In the gas phase, iodine has a first ionisation energy of 1008 kJ/mol as a free atom.

Tables give the first ionisation energy of xenon as 1170 kJ/mol.

Tables give the first ionisation energy of cesium as 376 kJ/mol.

The first ionisation energy of barium is 503 kJ/mol.